Calculated properties

crystal; symmetry; system; functional; atomic volume [Å3/atom]; lab value
CGeSi; C2/m, #12; -; DFT-PBEsol; 14.2; -
Au2SnSb; P4/mmm, #123; +1.6% [110] uniaxial strain; PET-MAD-S 1.6 (machine-learned potential); 23.5; -
NiAl; Pmmn, #59; -; BEEF-vdW; 12.6; NiAl (Pm-3m): volume 11.96 Å³/atom (diffraction)
SrCu5; F-43m, #216; -; MS-B86bl; 15.4; SrCu5 (P6/mmm): volume 16.21 Å³/atom (diffraction)
V6Cr5In; Immm, #71; -; SevenNet-l3i5 (machine-learned potential); 13.5; -
NaSrCu2ScTiS6; P21, #4; -; r2SCAN+rVV10; 18.8; -
MoWRhCo; Pmmm, #47; SL with (m, n) = (2, 2); SevenNet-l3i5 (machine-learned potential); 13.9; -
La2Pt4AgAl3; P-4m2, #115; -; DFT-r2SCAN; 19.8; -
K2NiP2O6; R-3m; -; r2SCAN+U; 12.9; -
ScInGa2N4; P2/m, #10; +2% [001] uniaxial strain; DFT-r2SCAN; 10.8; -
Hg2Te2SeS3; Cm, #8; -; r2SCAN+D3(BJ); 25.5; -
phenakite-type Li2MoO4; -; -; vdW-DF2; 14.1; volume 13.49 Å³/atom (150 K, diffraction)
Ca2MgTe3; Immm; -; DFT-PBEsol; 29.4; -
Ti6MnP2; P-62m, #189; -; DFT-r2SCAN; 15.0; -
Co2Pd2Cu; I4mm, #107; -; DFT-PBEsol; 12.4; -
Dion–Jacobson phase CsSr2Nb3O10; -; -; DFT-r2SCAN; 15.0; volume 14.71 Å³/atom (diffraction)